Sr2AuSi in P21/m by r²SCAN → optical dielectric constant (real part, 633 nm) -2.8, imaginary part of the dielectric function at 633 nm 11
ordered W0.5Mo0.5Te1.5Se0.5 in P3m1, no. 156 by r²SCAN+rVV10 and r²SCAN (remark: signs depend on the cell's orientation) → piezoelectric matrix element d15 (strain-charge form) 0.0 pC/N, piezoelectric matrix element d22 (strain-charge form) 0.2 pC/N, piezoelectric matrix element d31 (strain-charge form) 0.0 pC/N, piezoelectric matrix element d33 (strain-charge form) 0.1 pC/N
Ti6Ga2N in P4/mmm, no. 123, neutral Ga-on-Ti antisite (14-fold site), 36-site supercell by HSE06 → electronic density of states near the Fermi level (within about 0.4 eV) 0.692 states/eV per atom
Yb2CoOsO6 in P-1, no. 2 by HSE06 → calculated E_g^dir 0.83 eV
AgGaTe2 in P1 by PET-MAD-S 1.6 (machine-learned potential) → mean atomic volume 32.2 Å³ per atom [measured: AgGaTe2 (I-42d): volume = 29.51 Å³/atom (diffraction)]
Sc3Zr3FeSb2 in P-62m, no. 189 by r²SCAN → density of states at the Fermi level 0.51 per eV per atom
cubic BaF2, Nd replacing Ba, in the growth regime where the defect forms most readily by r²SCAN with HSE06 band edges (remark: further charges may be stable) → formation energy E_f of the defect with charge +1 for a Fermi level at the top of the valence band -7.23 eV, formation energy E_f of the defect with charge -1 for a Fermi level at the top of the valence band 9.32 eV, formation energy E_f of the defect with charge -2 for a Fermi level at the top of the valence band 17.86 eV, formation energy E_f of the defect with charge -3 for a Fermi level at the top of the valence band 27.30 eV
LiZnAsO4 in Imma, no. 74 by r²SCAN → mean atomic volume 10.3 Å³ per atom